Computed values

When YRhGa3Ge (space group I4mm) is calculated with r²SCAN, the interband ε2 (3 eV) is 14 and the interband ε2 (5 eV) is 8.6.
When Pb1 Ta2 (space group Cmcm) is calculated with LAK, the calculated band gap is 0.00 eV.
When a two-dimensional crystal of Nb1 Se1 Te1 (two layers, parallel, Se over Nb) is calculated with rev-vdW-DF2, the density of states within about 0.2 eV of the Fermi level is 1.038 states/eV per atom.
When Mo4 Nb1 Ta5 (space group P4/mmm) is calculated with r²SCAN, the reflectance (450 nm) is 50 %, the reflectance (550 nm) is 50 %, the reflectance (633 nm) is 55 % and the reflectance (650 nm) is 56 %.
When Fd-3m Lu2Sn2O7(110) on Fm-3m Xe(110) is calculated with r²SCAN+rVV10 with HSE06 band edges, the valence offset (film less substrate) is 0.903 eV and the conduction offset (film less substrate) is -1.61 eV.
When Co3 Ge2 Mn1 (space group P-3m1) is calculated with r²SCAN, the volume is 11.7 Å³ per atom.
When As1 S2 Sb1 Y4 (space group P2/m) is calculated with r²SCAN, the elastic constant (C44) is 67.4 GPa, the elastic constant (C55) is 67.5 GPa, the elastic constant (C66) is 55.3 GPa, the elastic constant (C15) is -22.0 GPa, the elastic constant (C25) is 20.9 GPa and the elastic constant (C35) is 2.8 GPa.
We ran r²SCAN+rVV10 on Cs3 Sb2 Tl1 (space group Ibam) and found that its electrons per atom (filled shells, Cs 5p) is 6.0, its band centre from the valence band top (filled shells, Cs 5p) is -9.63 eV, its electrons per atom (filled shells, Tl 6s) is 1.4, its band centre from the valence band top (filled shells, Tl 6s) is -6.02 eV, its electrons per atom (filled shells, Tl 6p) is 1.9 and its electrons per atom (filled shells, Sb 5s) is 1.7.
We ran r²SCAN on Fe6 Sn6 Y1 (space group Immm) and found that its electrons per atom (filled shells, Sn 5p) is 2.9 and its band centre from the Fermi level (filled shells, Sn 5p) is -3.82 eV.
When B1 Br4 Cs1 (space group Cmcm) is calculated with r²SCAN+rVV10 shifted to the HSE06 gap, the onset of direct absorption at 1 per μm is 6.20 eV, the calculated onset above band gap is 0.26 eV, the onset of direct absorption at 10 per μm is 6.72 eV, the direct absorption at 589 nm is 0.00 per μm and the efficiency of an ideal solar cell 0.5 μm thick by direct absorption is 0.0 %.
We ran r²SCAN+rVV10 on C$_8$H$_{10}$O$_3$ (space group P2$_1$) and found that its energy above hull is 221 meV/atom, its cohesive energy is 4.75 eV/atom and its density is 1.43 g/cm³.
When Th2S3-type dititanium trioxide (space group Pnma) is calculated with r²SCAN+U, the bulk over shear modulus is 1.52, the longitudinal sound speed is 8.72 km/s, the transverse sound speed is 5.16 km/s, the mean sound speed is 5.71 km/s, the Debye temperature is 811 K and the minimum lattice thermal conductivity is 2.4 W/(m K). In the lab, Ti2O3 (R-3c) shows a Debye temperature of 674 K (calorimetric, specific heat). In the lab, Ti2O3 (α-Al2O3 type, R-3c) shows a longitudinal speed of sound of 8.535 km/s (296 K, Hill average of single-crystal constants, ultrasonic pulse) and a transverse speed of sound of 4.543 km/s (296 K, Hill average of single-crystal constants, ultrasonic pulse).
We ran r²SCAN+rVV10 on C9H27Si3Sn (space group R32) and found that its electron effective mass is 0.85 electron masses.
When TiN (100) (Fm-3m) on AlGaN$_2$ (010) (Pmc2$_1$) [wurtzite (10-10)] is calculated with r²SCAN+rVV10 (remark: this method failed a lab check: work of separation), the work of separation is 1.49 J/m².
When H7 Re1 Sr3 (space group P6$_3$/mmc) is calculated with r²SCAN, the electron effective mass is 1.00 electron masses.
We ran r²SCAN on AlGeO3 (space group P-31m) and found that its lattice thermal conductivity along a at 300 K by the Boltzmann equation in r2SCAN is 50.66 W/(m K), its lattice thermal conductivity along b at 300 K by the Boltzmann equation in r2SCAN is 50.66 W/(m K), its lattice thermal conductivity along c at 300 K by the Boltzmann equation in r2SCAN is 33.10 W/(m K), its free path beyond which half of the heat is carried at 300 K by the Boltzmann equation in r2SCAN is 208.8 nm, its mean lattice thermal conductivity with one isotope of each element at 300 K by the Boltzmann equation in r2SCAN is 46.49 W/(m K) and its share of the heat-carrying phonons' scattering that is by four-phonon collisions at 300 K by the Boltzmann equation in r2SCAN is 2.0 %.
We ran r²SCAN on Al1 Au6 Y1 (space group C2/m) and found that its unscreened plasma energy of free electrons is 5.13 eV, its least unscreened plasma energy over polarisations is 4.23 eV, its lowest plasmon is 11.44 eV, its plasmonic quality −ε1/ε2 at 633 nm is 0.62, its sunlight absorbed by an opaque piece is 32 % and its daylight through a 10 nm film is 25 %.
When Mo2Ni3P (space group P63/mmc) is calculated with r²SCAN, the site moments (Mo) is 0.07 μB and the site moments (Ni) is 0.39 μB.
We ran r²SCAN on In3 Rh1 (space group P4$_2$/mnm) and found that its root mean square Fermi speed is 0.55 ×10⁶ m/s, its coupling weighted logarithmic mean phonon energy is 7.1 meV, its coupling weighted root mean square phonon energy is 9.9 meV, its lambda times mean square phonon energy is 42 meV², its phonon energy below which half of lambda lies is 7.0 meV and its highest phonon energy is 29 meV.
We ran HSE06 on K2WF6 (space group P42/mnm) and found that its sizes of the largest moments within atomic spheres (W) is 0.93 μB.
When Cr1 In1 Ru2 (space group R-3m) is calculated with HSE06 (remark: not the ground state), the magnetic moment is 0.12 μB per atom.
When gallium on the indium site (Ga$_{In}$) in Ag2 In2 S3 Se1 (space group C2) (1 in 12) is calculated with r²SCAN, the lattice constant a is 12.83 Å, the lattice constant b is 5.903 Å, the lattice constant c is 5.985 Å, the mean distance from the doped site to its 4 nearest neighbours is 2.331 Å and the change in volume per atom is -1.044 %.
We ran r²SCAN on lanthanum(III) phosphate (space group P2$_1$/c) (at 300 K) and found that its lattice thermal conductivity is 3.5 W/(m K), its isotopically pure lattice thermal conductivity is 3.5 W/(m K), its lattice thermal conductivity in 100 nm grains is 2.7 W/(m K), its lattice thermal diffusivity is 1.6 mm²/s, its isochoric heat capacity is 2.19 MJ/(m³ K) and its heat capacity weighted anharmonic linewidth percent of frequency is 1.7. In experiments on it, the thermal conductivity is 3.61 W/(m K) (polycrystal, 298 K, from thermal diffusivity).
When Y2Pt3CuAl4 (space group P-4m2) is calculated with r²SCAN, the plasma frequency is 4.71 eV, the rms Fermi velocity is 4.90 ×10⁵ m/s, the resistivity times mean free path is 11.9 ×10⁻¹⁶ Ω m², the lowest plasma frequency is 3.10 eV, the highest plasma frequency is 5.33 eV and the resistivity times mean free path along best axis is 9.39 ×10⁻¹⁶ Ω m².